CuSi₁₃Tc₇ (Cc, #9) was studied in r2SCAN, of the electrons alone, at long wavelengths, where its RI equals 5.194 and its birefringence δ equals 0.377.
ZnGa2TiN4 (I-42m) (temperature: 300) was studied in Boltzmann equation in PET-MAD, on a structure that the potential relaxed and DFT didn't, where its relative weight of the Wigner coherence term in κ_lat at 300 K (BTE with an ML interatomic potential) equals 0.0 %, its Γ_4ph/Γ_total of heat-carrying modes (300 K, BTE, ML potential) equals 4 % and its phonon MFP at 50% of cumulative κL at 300 K from the Boltzmann transport equation with an MLIP equals 229.8 nm.
Within r2SCAN, of the electrons alone, Tl2SiF6 (Fm-3m) is found to have a RI of 1.615 and a birefringence δ of 0.000. Experimentally, it has a refractive index of 1.546 (powder, at 589 nm, grain immersion in white light).
Within DFT (r2SCAN), AuRhTh₂ (Amm2, #38) is found to have a magnetic moment of 0.00 μ_B/atom.
Within DFT (r2SCAN), ReNi2Ir2 (C2/m) is found to have a crystal density of 17.78 g/cm^3, a decomposition energy (negative if stable) of 73 meV per atom, an energy of cohesion of 6.30 eV per atom and a D(EF) of 0.76 per eV per atom.
LiBePS4 (I-4) was studied in PET-OMat-S (machine-learned potential) (remark: without LO-TO splitting), where its ω_max(Γ) equals 555 cm⁻¹.
Within r2SCAN+rVV10, O₅PaU (Ima2, #46) is found to have an average potential for lithium uptake down to 0.05 V of 0.43 V, a gravimetric Li capacity (0.05 V lower cut-off) of 488 mAh/g and a volumetric change when discharged against lithium to a 0.05 V cut-off of 92 %.
Within DFT-PBE, AgCl₆Cs₂Rh (Fm3̄m, #225) is found to have a ΔHf of -1.20 eV per atom.
Within DFT (r2SCAN), Nb5FeB2 (I4/mcm) is found to have a maximum atomic magnetic moment μ_max of 2.10 Bohr magnetons, a net magnetization of 0.00 T, an absolute value of the spin polarization at EF of 0.0 % and an energy by which FM order is favored over the best competing order of -74.1 meV per magnetic atom.
polar LiO₃Os was studied in PET-OMAD-S (machine-learned potential), where its G_VRH equals 77.91 GPa, its Young's modulus (Voigt–Reuss–Hill average) equals 200.5 GPa, its stiffness matrix element C11 equals 257.1 GPa, its stiffness matrix element C12 equals 75.25 GPa, its stiffness matrix element C13 equals 128.2 GPa and its stiffness matrix element C33 equals 238.1 GPa.
O₃TiTl₂ (P2₁/m, #11) was studied in r2SCAN+rVV10, where its magnetic moment equals 0.00 μ_B/atom.
Within GW (G₀W₀@LDA), rock-salt NaBr (Fm-3m) is found to have a computed bandgap of 6.48 eV. As measured, NaBr (Fm-3m) has a band gap of 7.1 eV.
RaAu (Pm-3m) was studied in DFT (r2SCAN), where its second-largest principal plasma energy ħω_p as a fraction of the largest equals 1.
B₂OsSc₂ (P4/mbm, #127) was studied in DFT-PBE, where its crystal density equals 7.82 g/cm^3, its decomposition energy (negative if stable) equals 90 meV per atom, its energy of cohesion equals 6.39 eV per atom and its D(EF) equals 0.46 per eV per atom.
BiCl₃ (P6₃/m, #176) was studied in optB86b-vdW, where its crystal density equals 5.22 g/cm^3. Measurements on BiCl3 (phase not stated) find a density of 4.75 g/cm³ (298 K).
BBeHf (P6̄m2, #187) was studied in DFT (r2SCAN), where its resistivity ρ at 300 K equals 10.8 μΩ·cm.
Within DFT-PBE, a (100) surface slab of ordered Ga₀.₅Al₀.₅N (approximately 10 Å in thickness, {11-20}-oriented in the parent hexagonal frame, indium in place of the outermost aluminum) is found to have an electron affinity χ of 4.03 eV.
In2PSb (R-3m) was studied in DFT-PBEsol, where its DOS near EF (about ±0.2 eV) equals 0.468 states/eV per atom, its avg. Fermi velocity vF equals 8.102 10⁵ m/s, its G_VRH equals 22.24 GPa, its Young's modulus (Voigt–Reuss–Hill average) equals 60.00 GPa, its stiffness matrix element C11 equals 97.41 GPa and its stiffness matrix element C12 equals 50.71 GPa.
B₄IrPtV₄ (Pmmm, #47) was studied in DFT (r2SCAN), where its cell volume per atom equals 10.2 A^3/atom.
CsTaF6 (R-3) (gap: own, wavelength: 589, thickness: 500) was studied in r2SCAN with independent particles and r2SCAN's gap, at long wavelengths, where its long-wavelength refractive index (IPA) equals 1.54 and its long-wavelength birefringence in the independent-particle approximation equals 0.013.
I₂ORa₂ (Cm, #8) was studied in r2SCAN+rVV10, where its magnetic moment equals 0.00 μ_B/atom.
Within Stillinger-Weber (force field), wurtzite SZn (P6₃mc, #186) (under 5 GPa) is found to have a cell volume per atom of 18.9 A^3/atom. Measurements on SZn (P63mc) at ambient pressure find a volume of 19.81 Å³/atom (diffraction).
Within hybrid DFT (HSE06), CaAl2ThO6 (Pmn21) is found to have a magnetic moment of 0.00 μ_B/atom.
Within r2SCAN+rVV10, HNaO (I4/mmm, #139) is found to have a ΔHf of -1.39 eV per atom. Experiment gives HNaO (α, Cmcm) a formation enthalpy of -426.6 kJ/mol (298 K).